formula, space group, system, theory, remark, result, expt.
CaCo2CO, Fmmm, -, GGA-PBE, -, volume 14.6 Å^3/atom, -
RbTl2BSe3, P21, -, HSE06, -, theoretical smallest valence-to-conduction band separation at the same k-point 2.50 eV; theoretical band gap including spin-orbit coupling 2.16 eV, -
ZnSb2O6, P-31m, -, r2SCAN+rVV10, -, density 6.50 g/cm³; energy relative to the most stable decomposition products 82 meV per atom; E_coh 4.30 eV per atom, "ZnSb2O6 (ordoñezite, P42/mnm): density 6.73 g/cm³ (calculated from X-ray cell)"
Li5CN3, Cm, -, r²SCAN, -, theoretical smallest valence-to-conduction band separation at the same k-point 3.58 eV, -
NaCl-type terbium monosulfide, -, -, r²SCAN, -, volume 21.2 Å^3/atom, volume 20.98 Å³/atom (diffraction)
HBO2 (metaboric acid), Pmn21, -, HSE06, -, theoretical Eg 7.89 eV, -
Li5Mn4Ni3Sn4, P-43m, -, r²SCAN, -, volume 14.8 Å^3/atom, -
TiTaNb2N4, P4mm, -, r²SCAN, -, formation energy -1.31 eV per atom, -
Sc6ReTe2, P-62m, -, r²SCAN, -, theoretical Eg 0.00 eV, -
Ga2ScInN4, R-3m, -, GGA-PBEsol, -, theoretical Eg 1.30 eV, -
ScNi, Pm-3m, -, GGA-PBEsol, -, incompressibility 119 GPa, -
LuPd2Al, Fm-3m, -, r²SCAN, -, density 10.06 g/cm³; energy relative to the most stable decomposition products 44 meV per atom; E_coh 4.95 eV per atom; electronic density of states at the Fermi level N(EF) 0.44 per eV per atom, -
CdAl2SnP4, I-42m, -, r²SCAN, -, theoretical Eg 1.60 eV, -
ThOCl2, P63/mmc, -, rev-vdW-DF2, -, theoretical smallest valence-to-conduction band separation at the same k-point 3.66 eV, -
CoAl (cobalt aluminide), Pnma, -, r²SCAN, -, theoretical Eg 0.00 eV, "CoAl (Pm-3m): band gap 0 eV (metallic, no gap)"
CdAs2, I4122, -, PET-OMat-S (machine-learned potential), -, directionally averaged lattice thermal conductivity κL at 300 K 2.036 W m-1 K-1; κph(300 K) perpendicular to the c axis 1.503 W m-1 K-1; phonon thermal conductivity along the c-axis at 300 K 3.103 W m-1 K-1; directionally averaged lattice thermal conductivity at 300 K without isotope scattering 2.046 W m-1 K-1, -
rock-salt tantalum monocarbide, Fm-3m, "(001) in-plane biaxial strain of +1.6%, no out-of-plane cell relaxation", LDA, -, "D(E) averaged from about 0.2 eV below to about 0.2 eV above EF 0.323 states/eV per atom; mean Fermi speed 9.361 10⁵ m/s; orientationally averaged unscreened plasma frequency 8.139 eV; basal-plane Drude plasma energy ħω_p 8.124 eV; bare c-axis plasma frequency ωp,c 8.170 eV; direction-averaged ρλ 7.027 10⁻¹⁶ Ω m²", unstrained TaC (Fm-3m): plasma energy 7.9 eV (fit to optical phase data)
SnSTe, P3m1, "2D slab, 2L", r2SCAN+D3(BJ), -, cleavage energy 0.34 J m-2, -
CaLaNi8C2, P6/mmm, -, PBEsol+DMFT at 600 K with a fixed double counting, -, "spectral weight on magnetic ions normalised to the total at the poorer edge of the DMFT energy gap, assigned 0 if there is no gap or a broad band sets it 0.0 %", -
half-Heusler MgNiSb, -, -, LDA, -, incompressibility 101 GPa, -
CaGaSiH, P3m1, ε_biax = +3% in the (0001) plane, GGA-PBEsol, -, minimum optical phonon frequency ω_min at the Γ point (imaginary modes negative) 149.0 cm⁻¹, -
Cs3InGe3Cl12, R3m, -, r2SCAN+rVV10, without LO-TO splitting, top zone-centre optical mode 320 cm⁻¹, -
FeCoSi, P3m1, -, r2SCAN+rVV10, -, formation energy -0.38 eV per atom, -
wurtzite ZnS, P63mc, -2% biaxial strain in the (0001) plane, r²SCAN, -, theoretical Eg 2.79 eV, "unstrained ZnS (2H, P63mc): band gap 3.91 eV (2 K, gap at Gamma)"